Simulation summary

Calculations on cubic VFeSb (space group F4̄3m) (at 6 GPa) with BLYP yield an average volume per atom of 16 A^3/atom.
With PBEsol, we obtain for cubic ordered K₀.₂₅Li₀.₇₅Br (space group Pm3̄m) an effective mass of electrons of 0.36 m₀.
With r2SCAN+rVV10, we obtain for rhombohedral NaMg₂InSe₄ (space group R3̄m) a theoretical band-gap energy of 2.0 eV.
With r2SCAN+rVV10, we obtain for orthorhombic NaBiO₂ (space group Fdd2) a density ρ of 7.31 g cm⁻³ and a cohesive energy (E_coh) of 3.82 eV/atom.
With LDA, we obtain for tetragonal Li₂Zn₂AsP (space group P4̄m2) (1/1 superlattice) a theoretical band-gap energy of 0.8 eV.
Calculations on tetragonal CsBr₂ (space group I4/mmm) with G0W0 from r2SCAN yield a theoretical smallest vertical QP gap minus fundamental QP gap (G₀W₀ without e–h interaction) of 0.05 eV.
Calculations on tetragonal strontium chloride (space group P4/nmm) with r2SCAN+rVV10 yield a magnetic moment of 0.0 μB per atom.
With r2SCAN, we obtain for trigonal ZrNbCN (space group P3m1) an average volume per atom of 12 A^3/atom.
Calculations on CaCN2 (space group R-3m) with PBEsol yield a lowest zone-center optical phonon frequency (negative if imaginary) of 249.6 cm^-1, an average lattice thermal conductivity at 300 K of 16.39 W m-1 K-1, a lattice thermal conductivity perpendicular to the c axis at 300 K of 15.61 W m-1 K-1, a phonon thermal conductivity along the c-axis at 300 K of 17.93 W m-1 K-1 and a directionally averaged lattice thermal conductivity at 300 K without isotope scattering of 16.60 W m-1 K-1.
Calculations on a S atom occupying a N lattice site in rhombohedral Zr₃CN (space group R3c) (substitution level 1/6) with r2SCAN (remark: doubtful: it includes the strain energy of another functional's geometry) yield a substitutional energy of 0.8 eV.
Calculations on cubic AuIn₂ (space group Fm3̄m) with LAK yield a theoretical band-gap energy of 0.0 eV. As measured, AuIn2 (Fm-3m) has a band gap of 0 eV (a metal, no gap).
Calculations on PbBrCl (space group P4/nmm) with PBEsol yield a lowest zone-center optical phonon frequency (negative if imaginary) of -61.99 cm^-1.
Calculations on trigonal TaTiMoP₃ (space group P3m1) with PBEsol yield a theoretical band-gap energy of 0.0 eV.
With HSE06, we obtain for cubic Ba₂CdH₆ (space group Fm3̄m) a theoretical E_g (direct) of 2.52 eV.
Calculations on the (010) surface of Mo2C (space group Pbcn) (12.1 Å film) with revPBE yield a DOS within ~0.2 eV of E_F of 0.656 states/eV per atom.
With LDA, we obtain for wurtzite indium phosphide (space group P6₃mc) a theoretical band-gap energy of 0.5 eV. Experimentally, InP (P63mc) has a band gap of 1.42 eV (nanostructure, 300 K, photoluminescence).
With HSE06, we obtain for ilmenite nickel titanate (space group R3̄) a theoretical band-gap energy of 4.2 eV.
With r2SCAN+D4, we obtain for triclinic dibromogermane (space group P1) a wavenumber of the strongest IR band of 800 cm^-1, an IR intensity of the strongest mode of 200 km/mol per formula unit, a total integrated infrared absorption intensity per unit volume of 6.40 km/mol per Å³, a strength of the most intense infrared absorption line normalised to the summed strength of all lines of 26 % and an ω_max(Γ) without LO-TO splitting of 2203 cm^-1.
With PET-OMAD-S (machine-learned potential), we obtain for NaLuS2 (space group C2/m) a B_0 of 42 GPa.
With PBEsol, we obtain for gamma titanium aluminide (at 4 GPa) a stiffness matrix element C13 of 106.6 GPa, a stiffness matrix element C33 of 189.5 GPa, a stiffness matrix element C44 of 131.7 GPa, a VRH Poisson's ratio of 0.267, a longitudinal sound speed in the polycrystalline material of 7.611 km s⁻¹ and a polycrystalline transverse sound velocity of 4.293 km s⁻¹. Experimentally, TiAl (γ, P4/mmm) at ambient pressure has a Poisson's ratio of 0.238.
Calculations on TiVCu2Sn2 (space group P63/mmc) with r2SCAN yield a largest atomic magnetic moment of 2.26 Bohr magnetons, a J_s of 0.00 T, an absolute value of the spin polarization at E_F of 0.0 % and a magnetic energy difference ΔE = E_other − E_FM (lowest-energy other order) of -5.4 meV per magnetic atom.
With r2SCAN, we obtain for tetragonal cesium hydrosulfide (space group P4/nmm) an average volume per atom of 27 A^3/atom.
Calculations on P substituting for O in Si2N2O (space group Cmc21) (1 in 6) with revPBE yield a net magnetic moment of the simulation cell (spin only) of 1 Bohr magnetons and a maximum local spin moment of 0.777 Bohr magnetons.
Calculations on the (101̄0) face of trigonal RuAl₂ (space group P3̄m1) (t_film = 4.9 Å) with r2SCAN (remark: doubtful: it includes the strain energy of another functional's geometry) yield a surface energy γ of 1.6 J/m2.